crystal & space group & system & theory & result & measured \\
\hline
AgCuHgGeS4 & I-4 & - & B3PW91 & calculated E$_g$^dir 1.384 eV & - \\
Ag$_2$RaSiS$_4$ & I$\bar{4}$2m & - & PBEsol+SOC & calculated E$_g$^dir 1.649 eV & - \\
M'-YTaO$_4$ & - & - & DFT-PBEsol & calculated E$_g$^dir 4.379 eV & YTaO4 (C2/c): optical gap 5.0 eV (single crystal, absorption edge from Tauc plots of polarized transmittance) \\
Zn$_2$AlBiO$_6$ & R3 & (11$\bar{2}$0)-plane biaxial strain: -3% & hybrid DFT (HSE06) & calculated E$_g$^dir 2.585 eV & - \\
Pb$_6$S$_2$SeTe$_3$ & Pmmm & (001)-plane biaxial strain: -0.75% & DFT (r2SCAN) & calculated E$_g$^dir 0.279 eV & - \\
Mg$_2$HgCdTe$_4$ & P3m1 & - & M08-SO & calculated E$_g$^dir 2.755 eV; median ħω of optical transitions 6.820 eV & - \\
In2C3N6 & C2/m & +3% uniaxial strain along [100], other dimensions held & B3LYP & calculated E$_g$^dir 3.024 eV & - \\
BaSr$_2$MgTe$_4$ & P2/m & - & B1WC & calculated E$_g$^dir 2.217 eV & - \\
Al$_3$PAs$_2$ & P3m1 & - & SCAN & calculated E$_g$^dir 2.713 eV & - \\
CaInAsO & P6$_3$mc & - & hybrid DFT (HSE06) & calculated E$_g$^dir 1.587 eV; m$_h$* (harmonic average over directions) 0.238 m_0 & - \\
sanmartinite (ZnWO$_4$) & - & under biaxial strain of +2% in the (010) plane, other dimensions fixed & DFT-PBEsol & calculated E$_g$^dir 2.855 eV & - \\
AgCd$_2$AlTe$_4$ & I$\bar{4}$2m & (001)-plane biaxial strain: +3% & DD-RSH-CAM & calculated E$_g$^dir 1.840 eV & - \\
LuF$_3$ & P6$_3$/m & keeping the NpF$_3$ lattice & PBEsol+SOC & calculated E$_g$^dir 6.830 eV & - \\
Cu$_2$MgGeSSe$_3$ & Cm & pressurized to 2 GPa & AM05 & calculated E$_g$^dir 0.361 eV & - \\
ZnN6 & C2 & -2% biaxial strain in the (001) plane & DD-r²SCANH & calculated E$_g$^dir 6.695 eV & - \\
Rb2 S4 Se1 Te1 & P1, triclinic & - & HSE03+SOC & calculated E$_g$^dir 1.837 eV & - \\